Simulation summary

Formula  Symmetry  System  Method  Remark  Result  measured
Ge₅Se₄S  C2/m, no. 12  conduction-band electrons  HSE06 + SOC  -  Seebeck coefficient at 900 K (doping 1e+18 per cm³) 48 μV/K; Seebeck coefficient at 900 K (doping 1e+19 per cm³) -90 μV/K; Seebeck coefficient at 900 K (doping 1e+20 per cm³) -210 μV/K; Seebeck coefficient at 900 K (doping 1e+21 per cm³) -104 μV/K  -
ZnBe2S3  Cc  -  HSE06 with spin-orbit coupling where it matters, at 300 K  -  density-of-states mass of the holes in HSE06 1.09 mₑ  -
BaAg₂SiSeS₃  Cm, no. 8  -  r²SCAN  -  distance to the next valence band 1.23 eV  -
ML MoSe₂ covered by Y₂O₃  -  -  r2SCAN with hybrid band edges  a learned potential made the glass; this method failed its lab check  electron barrier 2.875 eV; hole barrier 0.791 eV  -
Ba₂SrRuO₆  I4/m, no. 87  ε_biax = -1.5% in the (001) plane, all other strains zero  SOGGA11  not the ground state  magnetic moment 0.20 μB/atom  -
CaHf0.25Sn0.75O3/SrSnO3 on CaHf0.25Sn0.75O3(001)  -  -  a dielectric-dependent hybrid + SOC  -  hole barrier from the first layer into the second 0.033 eV; calculated first layer's gap 5.684 eV; calculated second layer's gap 4.491 eV  -
zinc metavanadate (ZnV₂O₆)  Pbcn, no. 60  v(Zn) defect  r2SCAN with HSE06 band edges  further charges may be stable  transition level above valence band (+4/+2) 0.62 eV; transition level below conduction band (+4/+2) 2.88 eV; transition level above valence band (+2/-2) 1.30 eV; transition level below conduction band (+2/-2) 2.21 eV  -
NpFe₂  Fd3̄m, no. 227  -  r2SCAN-L  -  density of states within about 0.2 eV of the Fermi level 2.199 states/eV per atom; spin polarisation near the Fermi level -39.51 %; largest spin moment on one atom 1.127 μB  ordered moment 1.35 μB (polycrystal, for Fe, neutron diffraction)
LiMgVF6  P42nm  -  HSE06  -  calculated least direct gap 3.71 eV  -
CmH₂Cl  P3̄m1, no. 164  -  r2SCAN+rVV10  -  electron mass (in the ab plane) 3.4 m_e; electron mass (along c) 27 m_e  -
tetragonal Nb₄O₅(101) on top of monoclinic GeS₂(001)  -  -  r2SCAN+rVV10  this method failed a lab check: work of separation  work of separation 1.44 J/m²  -
Ca₃SF₃  R3̄, no. 148  T/K = 600  r²SCAN  -  cubic forces at classical thermal displacements percent of harmonic 28; four phonon percent of heat carrying phonons scattering 13; tunnelling percent of conductivity 28  -
Sc₂TiRh₃  Cmmm, no. 65  -  r²SCAN  -  bulk modulus 159 GPa  -
scandium oxysulphide (Sc₂O₂S)  P3̄m1, no. 164  -  G0W0+BSE  -  binding energy of the lowest direct exciton 0.331 eV; refractive index at 589 nm with excitons 2.378  -
K2CeHo2S6  C2/m  -  r2SCAN+rVV10  -  hole mass (along a) 1.2 m_e; hole mass (along b) 1.7 m_e; hole mass (normal to the ab plane) 6.2 m_e  -
Ca₅Rh₂Ag  I4/mcm, no. 140  -  r²SCAN  -  colour CIELAB (L*) 78; colour CIELAB (a*) 1; colour CIELAB (b*) 1; colour CIELAB (C*) 1  -